Calculated properties

PET-OMAD-S (machine-learned potential) run on MgBNi3 in Pm-3m finished: lowest zone-center optical phonon frequency (negative if imaginary) = 81.20 cm⁻¹, average linear thermal expansion coefficient at 300 K = 10.57 ×10⁻⁶ K⁻¹, Grüneisen parameter at 300 K = 1.591, heat capacity at 300 K under constant pressure = 105.90 J/(mol K), entropy at 298.15 K = 132.60 J/(mol K)
PBE run on cubic BAs in F-43m finished: average linear thermal expansion coefficient at 300 K = 4.356 ×10⁻⁶ K⁻¹, Grüneisen parameter at 300 K = 0.838, heat capacity at 300 K under constant pressure = 34.84 J/(mol K), entropy at 298.15 K = 31.90 J/(mol K) [experiment: linear thermal expansion coefficient = 3.85 10⁻⁶/K (cubic, X-ray diffraction), Grüneisen parameter = 0.84 (300 K, from expansion and specific heat), heat capacity = 34.98 J/(mol K) (300 K, handbook value), standard entropy = 31.5 J/(mol K) (298 K)]
PBEsol, quasi-harmonic to first order, at constant pressure, with the electrons' part, if any run on NiPb in P63/mmc finished: constant-pressure heat capacity at 300 K calculated with PBEsol = 50.2 J/(mol K)
r2SCAN, harmonic run on Pa3Ir3Sb4 in I-43d, element: Sb finished: r2SCAN ratio of the top to the bottom of the first phonon gap (1 if gapless) = 1, DFT-r2SCAN zero point energy = 22.0 meV per atom, DFT (r2SCAN) vibrational entropy at T = 298 K = 411 J/(mol K), average vibrational frequency of Sb (r2SCAN) = 142 cm⁻¹, average force constant of the Sb atoms from the r2SCAN meta-GGA = 156 N/m, 1D u_rms(Sb) at 0 K (r2SCAN) = 0.0335 Å
PBEsol run on rock-salt KBr, under an applied pressure of 3 GPa finished: heat capacity at 300 K under constant pressure = 49.70 J/(mol K), entropy at 298.15 K = 86.52 J/(mol K) [experiment: KBr (Fm-3m) at ambient pressure: heat capacity = 52.3 J/(mol K) (298 K); KBr (cubic, Fm-3m) at ambient pressure: standard entropy = 95.9 J/(mol K) (298 K)]
LDA run on bcc Na, under an applied pressure of 4 GPa finished: average linear thermal expansion coefficient at 300 K = 22.86 ×10⁻⁶ K⁻¹, Grüneisen parameter at 300 K = 0.978, heat capacity at 300 K under constant pressure = 24.89 J/(mol K), entropy at 298.15 K = 40.88 J/(mol K) [experiment: Na (Im-3m) at ambient pressure: linear thermal expansion coefficient = 68.8 10⁻⁶/K (293 K, selected literature value), Grüneisen parameter = 1.25 (293 K, from expansion), standard entropy = 51.21 J/(mol K) (298 K); Na (bcc, Im-3m) at ambient pressure: heat capacity = 28.24 J/(mol K) (298 K)]
r2SCAN, harmonic run on CrB-type NbB in Cmcm finished: r2SCAN ratio of the top to the bottom of the first phonon gap (1 if gapless) = 1.54, DFT-r2SCAN zero point energy = 73.8 meV per atom, DFT (r2SCAN) vibrational entropy at T = 298 K = 31.0 J/(mol K) [experiment: standard entropy = 8.91 cal/(mol K) (298 K)]
PBEsol run on Ba2MoWO8 in I-4 finished: mean clamped-ion dielectric constant = 3.627, average linear thermal expansion coefficient at 300 K = 12.20 ×10⁻⁶ K⁻¹, Grüneisen parameter at 300 K = 1.168, heat capacity at 300 K under constant pressure = 236.4 J/(mol K), entropy at 298.15 K = 307.1 J/(mol K), long-wavelength refractive index n∞ averaged over polarisation directions = 1.904
PET-OMAD-S (machine-learned potential) run on scheelite SrWO4 finished: lowest zone-center optical phonon frequency (negative if imaginary) = 66.00 cm⁻¹, average linear thermal expansion coefficient at 300 K = 11.52 ×10⁻⁶ K⁻¹, Grüneisen parameter at 300 K = 1.072, heat capacity at 300 K under constant pressure = 117.00 J/(mol K), entropy at 298.15 K = 144.00 J/(mol K) [experiment: linear thermal expansion coefficient = 27.3 10⁻⁶/K (scheelite, single crystal, along c), heat capacity = 125.5 J/(mol K) (298 K), standard entropy = 138.07 J/(mol K) (298 K)]
r2SCAN, harmonic, at constant volume run on Nd2Zr2O7 in Fd-3m, element: Nd finished: r2SCAN harmonic phonon heat capacity at 298 K = 220 J/(mol K) [experiment: heat capacity = 223.39 J/(mol K) (298 K)]
PBEsol run on rock-salt ZrN in Fm-3m finished: average linear thermal expansion coefficient at 300 K = 6.070 ×10⁻⁶ K⁻¹, Grüneisen parameter at 300 K = 1.774, heat capacity at 300 K under constant pressure = 39.84 J/(mol K), entropy at 298.15 K = 37.16 J/(mol K) [experiment: linear thermal expansion coefficient = 7.24 10⁻⁶/K (293 to 1373 K, porosity 4.4%), heat capacity = 40.4 J/(mol K) (298 K), standard entropy = 9.29 cal/(mol K) (S(298.15 K) - S(0 K))]
LDA run on cubic LiI finished: average linear thermal expansion coefficient at 300 K = 41.61 ×10⁻⁶ K⁻¹, Grüneisen parameter at 300 K = 2.006, heat capacity at 300 K under constant pressure = 51.18 J/(mol K), entropy at 298.15 K = 80.52 J/(mol K) [experiment: linear thermal expansion coefficient = 56 10⁻⁶/K (rocksalt), Grüneisen parameter = 2.26 (rock salt, single crystal, 295 K, thermodynamic), heat capacity = 51.04 J/(mol K) (298 K), standard entropy = 85.7 J/(mol K) (298 K)]